{"formula": "HfZrO4", "sg": "Pc", "case": "La_Hf–Y_Zr pair, ordered alloy phase", "xc": "r²SCAN", "remark": "the host may rearrange around La_Hf–Y_Zr(+1); the host may rearrange around La_Hf(+1)", "binding energy (positive if they attract) (La_Hf(+1) + Y_Zr(0) → La_Hf–Y_Zr(+1)) [eV]": 0.14}
{"formula": "Sr(OH)2", "sg": "Pnma", "case": "V_H center, Wyck. 4c, x/a = 0.41, y/b = 0.25, z/c = 0.19", "xc": "r2SCAN with HSE06 band edges", "zero phonon line (electron capture at charge 0) [eV]": 3.55, "relaxation energy (electron capture at charge 0) [eV]": 1.47, "mean phonon energy (electron capture at charge 0) [meV]": 53, "lower bound on the Huang Rhys factor (electron capture at charge 0)": 27.8, "classical barrier to nonradiative capture (electron capture at charge 0) [eV]": 0.74, "emission peak if radiative (electron capture at charge 0) [eV]": 2.08}
{"formula": "chalcopyrite CdGeP2", "sg": "I-42d", "case": "at 300 K", "xc": "r²SCAN", "lattice thermal conductivity (a) [W/(m K)]": 14, "lattice thermal conductivity (b) [W/(m K)]": 14, "lattice thermal conductivity (c) [W/(m K)]": 14, "experiment": "thermal conductivity 0.11 W/(cm K) (polycrystal, 298.2 K, n-type, stoichiometric), thermal conductivity 11 W/(m K) (300 K)"}
{"formula": "Lu2NiGeO6", "sg": "R-3", "xc": "r2SCAN+U", "magnetic moment [μB/atom]": 0.00}